crystal	space group	experiment	functional	remark	result
AgMg8Ni15O24	Cm	-	r²SCAN+U	the magnetic order is undecided	largest atom-resolved magnetic moment 1.67 μB; μ0M 0.03 T; ferromagnetic stabilization energy relative to the lowest competing magnetic order -71 meV per magnetic atom
V2GaSn	P4/mmm	-	r²SCAN	-	largest atom-resolved magnetic moment 2.40 μB; μ0M 0.00 T; abs(P(EF)) 0.00 %; ferromagnetic stabilization energy relative to the lowest competing magnetic order -222 meV per magnetic atom
Ni7Ir	Fm-3m	-	r²SCAN	-	largest atom-resolved magnetic moment 0.94 μB; μ0M 0.794 T; abs(P(EF)) 72 %; ferromagnetic stabilization energy relative to the lowest competing magnetic order 47 meV per magnetic atom
V2ReCo	P4/mmm	-	r²SCAN	the magnetic order is undecided	largest atom-resolved magnetic moment 1.58 μB; μ0M 0.00 T; abs(P(EF)) 0.00 %; ferromagnetic stabilization energy relative to the lowest competing magnetic order -1 meV per magnetic atom
CaFeOSe	Pnma	CaFeOSe (Cmc21): ordered moment 3.52 μB (for Fe, 5 K, powder neutron diffraction)	r²SCAN	-	largest atom-resolved magnetic moment 3.03 μB; μ0M 0.00 T; ferromagnetic stabilization energy relative to the lowest competing magnetic order -123 meV per magnetic atom
Li2Mn3O7	P-1	-	r²SCAN+U	the magnetic order is undecided	largest atom-resolved magnetic moment 2.60 μB; μ0M 0.89 T; ferromagnetic stabilization energy relative to the lowest competing magnetic order 0.0 meV per magnetic atom
Na2PbNiO4	C2/m	-	r²SCAN+U	the magnetic order is undecided	largest atom-resolved magnetic moment 1.71 μB; μ0M 0.00 T; ferromagnetic stabilization energy relative to the lowest competing magnetic order -1 meV per magnetic atom
Co5Rh6Al5	Pmma	-	GGA-PBEsol	the magnetic order is undecided	largest atom-resolved magnetic moment 1.88 μB; μ0M 0.54 T; abs(P(EF)) 43 %; ferromagnetic stabilization energy relative to the lowest competing magnetic order 0.0 meV per magnetic atom
MnCo2Cu2Be2Ga	P4/mmm	-	r²SCAN	-	largest atom-resolved magnetic moment 3.91 μB; μ0M 0.00 T; abs(P(EF)) 0.00 %; ferromagnetic stabilization energy relative to the lowest competing magnetic order -65 meV per magnetic atom
Ti7Mo(CO3)16	P-1	-	r²SCAN	the magnetic order is undecided	largest atom-resolved magnetic moment 1.02 μB; μ0M 0.03 T; ferromagnetic stabilization energy relative to the lowest competing magnetic order 0.0 meV per magnetic atom
Fe3Ni4Al	I4/mmm	-	r²SCAN	-	largest atom-resolved magnetic moment 3.02 μB; μ0M 1.41 T; abs(P(EF)) 36 %; ferromagnetic stabilization energy relative to the lowest competing magnetic order 37 meV per magnetic atom
Sc2Te	C2/m	-	r²SCAN+rVV10	the magnetic order is undecided	largest atom-resolved magnetic moment 0.25 μB; μ0M 0.00 T; abs(P(EF)) 0.00 %; ferromagnetic stabilization energy relative to the lowest competing magnetic order -2 meV per magnetic atom
Nb15Fe16Sb16	P-42m	-	r²SCAN	the magnetic order is undecided	largest atom-resolved magnetic moment 1.55 μB; μ0M 0.00 T; abs(P(EF)) 0.00 %; ferromagnetic stabilization energy relative to the lowest competing magnetic order -20 meV per magnetic atom
ScAl2MoO6	P-3m1	-	r²SCAN+U	-	largest atom-resolved magnetic moment 1.80 μB; μ0M 0.00 T; ferromagnetic stabilization energy relative to the lowest competing magnetic order -72 meV per magnetic atom
MgMnF4	P2/c	-	r²SCAN+U	the magnetic order is undecided	largest atom-resolved magnetic moment 4.26 μB; μ0M 0.82 T; ferromagnetic stabilization energy relative to the lowest competing magnetic order 0.0 meV per magnetic atom
BeFeCrO4	Pnma	-	r²SCAN+U	-	largest atom-resolved magnetic moment 3.97 μB; μ0M 0.00 T; ferromagnetic stabilization energy relative to the lowest competing magnetic order -94.7 meV per magnetic atom
Nb2SiO5	P-1	-	r²SCAN	-	largest atom-resolved magnetic moment 0.37 μB; μ0M 0.06 T
Mn6GePo4	I4/mmm	-	r²SCAN+rVV10	-	largest atom-resolved magnetic moment 4.23 μB; μ0M 0.00 T; ferromagnetic stabilization energy relative to the lowest competing magnetic order -330 meV per magnetic atom
ilmenite-type nickel(II) titanate	-	ordered moment 2.3 μB (for Ni, neutron diffraction), saturation moment per atom 0.446 μB (in a saturating field, 1.5 K, pulsed-field magnetisation)	r²SCAN+U	-	largest atom-resolved magnetic moment 1.69 μB; μ0M 0.00 T; ferromagnetic stabilization energy relative to the lowest competing magnetic order -2 meV per magnetic atom
UOsTe	F-43m	-	r²SCAN+rVV10	-	largest atom-resolved magnetic moment 1.76 μB; μ0M 0.00 T; abs(P(EF)) 0.00 %; ferromagnetic stabilization energy relative to the lowest competing magnetic order -26 meV per magnetic atom
FeAl2(PO4)3	P-1	-	r²SCAN+U	-	largest atom-resolved magnetic moment 4.00 μB; μ0M 0.00 T; ferromagnetic stabilization energy relative to the lowest competing magnetic order -4 meV per magnetic atom
AgSnF6	P-1	-	r²SCAN	the magnetic order is undecided	largest atom-resolved magnetic moment 0.63 μB; μ0M 0.10 T
Ni2Co3O8	C2/m	-	r²SCAN	-	largest atom-resolved magnetic moment 1.41 μB; μ0M 0.00 T; abs(P(EF)) 0.00 %; ferromagnetic stabilization energy relative to the lowest competing magnetic order -10 meV per magnetic atom
CsPd2Rh2O8	Cmcm	-	r²SCAN	the magnetic order is undecided	largest atom-resolved magnetic moment 0.26 μB; μ0M 0.05 T; abs(P(EF)) 100 %; ferromagnetic stabilization energy relative to the lowest competing magnetic order 0.0 meV per magnetic atom